First-principles data

[r²SCAN+D3(BJ)] ZrTi2O6 in Cm: static dielectric constant = 33.0
[DFT-r2SCAN] Mg5CdS6 in C2/m: static dielectric constant = 16.7
[DFT-r2SCAN] NbO2F in Ima2: static dielectric constant = 48.9 [lab value: NbO2F (alloy, Pm-3m): static permittivity = 80 (film, impedance analyser)]
[r²SCAN and r²SCAN+rVV10] Ca₃TeSe₂ in P3̄m1: static dielectric constant = 11.1
[DFT-PBEsol] Ruddlesden-Popper Ba₂ZrO₄, at a pressure of 6 GPa: static dielectric constant = 35.1
[DFT-r2SCAN] Ba₂ZnN₂ in I4/mmm: static dielectric constant = 28.6
[r²SCAN and r²SCAN+rVV10] C₆H₈BKN₄ in Cmc2₁: static dielectric constant = 3.3
[DFT-r2SCAN] ZrTeO₅ in C2/c: static dielectric constant = 16.6
[DFT-PBEsol] SrMgO₂ in P3₁21: static dielectric constant = 12.8
[DFT-r2SCAN] BaBi(SeO₃)₂Cl in Cmc2₁: static dielectric constant = 21.8
[r²SCAN+U and HSE06] ScCrTeO₆ in P3̄1c: static dielectric constant = 13.7
[r²SCAN and r²SCAN+rVV10] SrSiAs₂ in I4̄2d: static dielectric constant = 16.6